Experiment gives RbH2PO4 (Fdd2) a volume of 13.04 Å³/atom (diffraction). With optB86b-vdW, we obtain for tetragonal rubidium dihydrogen orthophosphate a volume of 12.9 A^3/atom.
With GGA-PBEsol, we obtain for RbAgSeTe$_2$ (C2/c, #15) a volume of 31.6 A^3/atom.
With r²SCAN, we obtain for V2S3 (R-3c) (at 4 GPa) a volume of 15.1 A^3/atom.
Calculations on ReAlSi (I4mm, #107) with r²SCAN yield a volume of 13.5 A^3/atom.